Simulation summary

According to r2SCAN+rVV10, AgGaTeSe in #9 (calculated at 300 K) has a phonon frequency at 50% of cumulative κ$_{lat}$ (grain size 100 nm) of 36 cm-1 and a phonon frequency at 90% of cumulative κ$_{lat}$ (grain size 100 nm) of 91 cm-1.

According to r2SCAN+U, FeSn$_{3}$(PO$_{4}$)$_{6}$ in #146 has a shortest P–O bond length of 1.51 Å, a shortest Fe–O bond length of 1.97 Å and a shortest Sn–O bond length of 2.02 Å.

At the r2SCAN level, Am$_{2}$CrGa$_{6}$ in #225 shows an interband imaginary permittivity ε″ at 3 eV of 16 and an interband imaginary permittivity ε″ at 5 eV of 9.6.

At the PBEsol level, Pt$_{2}$PdNi$_{6}$ in #136 (remark: without LO-TO splitting) shows a top zone-centre optical mode of 260 cm-1.

At the r2SCAN level, K$_{2}$NaGdF$_{6}$ in #225 shows an atomic volume of 17.1 Å³ per atom.

At the AM05 level, FeTe in Cmcm shows a calculated band-gap energy of 0.00 eV.

At the HSE06 level, Mg$_{2}$NiAu$_{3}$Zn$_{10}$ in #8 shows a calculated band-gap energy of 0.00 eV.

At the r2SCAN level, TlBa$_{2}$O$_{3}$Br in #129 shows a m$_{e}$* of 0.31 m₀.

At the r2SCAN level, Y$_{6}$Ni$_{2}$Ir in #71 shows an atomic volume of 23.7 Å³ per atom.

According to r2SCAN, La$_{4}$RuAu in #15 has a shear modulus G of 15.0 GPa, a Young's modulus of 40.1 GPa, a Poisson's ratio σ of 0.33, a D$_{calc}$ of 7.90 g/cm3, a bulk modulus (K) of 39.1 GPa and an elastic anisotropy (universal index) of 0.48.

At the r2SCAN+rVV10 level, HfTeSe in #12 shows a shear modulus G of 21.0 GPa, a Young's modulus of 51.3 GPa, a Poisson's ratio σ of 0.22, a D$_{calc}$ of 7.53 g/cm3, a bulk modulus (K) of 25.9 GPa and an elastic anisotropy (universal index) of 3.0.

According to r2SCAN+rVV10 with HSE06 band edges, orthorhombic Y$_{4}$C$_{5}$(110) on a rock-salt NaH(100) substrate (remark: this method failed a lab check: a barrier's change between two metals on one substrate) has a barrier height Φ$_{Bn}$ of 1.30 eV and a barrier height Φ$_{Bp}$ of 3.59 eV.

At the r2SCAN+U level, NiPdO$_{3}$ in #15 (remark: elastically unstable) shows an elastic stiffness constant C$_{44}$ of 65.4 GPa, an elastic stiffness constant C$_{55}$ of 42.8 GPa, an elastic stiffness constant C$_{66}$ of -17.7 GPa, an elastic stiffness constant C$_{15}$ of 17.4 GPa, an elastic stiffness constant C$_{25}$ of 25.7 GPa and an elastic stiffness constant C$_{35}$ of 22.9 GPa.

According to r2SCAN, marcasite-type manganese diantimonide has a magnetic moment per atom of 0.00 μ_B/atom.

At the r2SCAN+rVV10 level, W$_{2}$Ag in #69 shows an atomic volume of 16.1 Å³ per atom.

At the r2SCAN level, K$_{2}$NaBiO$_{4}$ in #82 shows an E_above_hull of 71 meV atom⁻¹, an energy of cohesion of 3.45 eV/atom, a D$_{calc}$ of 4.11 g/cm3 and a formation enthalpy with spin-orbit coupling of -1.350 eV/atom.

According to r2SCAN+U, LaY$_{3}$Mo$_{4}$O$_{14}$ in #2 has a bulk modulus B$_{0}$ of 192 GPa.

According to r2SCAN, Y$_{3}$Fe$_{2}$Sn$_{4}$ in #2 has a bulk modulus B$_{0}$ of 74 GPa.

According to r2SCAN with spin–orbit coupling, Sr$_{2}$Bi$_{2}$O$_{2}$Te$_{3}$ in #12 (remark: The undoped crystal's own electrons and holes change the coefficient by 10 μV/K or more up to 10¹⁹ per cm³ at 900 K, and the second set's often at heavier doping and lower temperature too. Those values hang on the gap, and on giving electrons and holes the same relaxation time. r2SCAN usually makes a gap too narrow. HSE06 gives these bands a gap of 0.84 eV) has a Seebeck coefficient at zero doping and T = 600 K of 207 μV K⁻¹ and a Seebeck coefficient at zero doping and T = 900 K of 164 μV K⁻¹.

At the RPBE level, pyrite-type rhodium diselenide shows an atomic volume of 19.2 Å³ per atom. In the lab, RhSe2 (Pa-3) shows a volume of 17.84 Å³/atom (diffraction).

At the r2SCAN level, Hf$_{4}$Ir$_{3}$Cu in #139 shows a small-sphere absorption in water over the 400–700 nm range of 19 μm²/μm³ and a small-sphere absorption in water over the 700–1350 nm range of 4.9 μm²/μm³.

According to r2SCAN+rVV10, Fd-3m MgCu2(110) on P21/m NbSe3(001) has a work of separation of 1.58 J/m^2, a shortest interfacial contact distance of 2.32 Å and a contact potential difference V$_{CPD}$ of -1.22 eV.

According to HSE06 with spin–orbit coupling, the In$_{x}$Ga$_{1-x}$As (x = 0.8125)–In$_{x}$Al$_{1-x}$As (x = 0.8125) heterointerface, pseudomorphic on In$_{0.625}$Al$_{0.375}$As(001) has a band offset CBM(In$_{0.8125}$Al$_{0.1875}$As) − CBM(In$_{0.8125}$Ga$_{0.1875}$As) of 0.220 eV, a band offset VBM(In$_{0.8125}$Ga$_{0.1875}$As) − VBM(In$_{0.8125}$Al$_{0.1875}$As) of 0.108 eV, a calculated bandgap of In$_{0.8125}$Ga$_{0.1875}$As of 0.412 eV and a calculated bandgap of In$_{0.8125}$Al$_{0.1875}$As of 0.740 eV.

At the r2SCAN level, MgMoFe$_{4}$ in #216 shows a density of electronic states at ε$_{F}$ of 0.56 per eV per atom.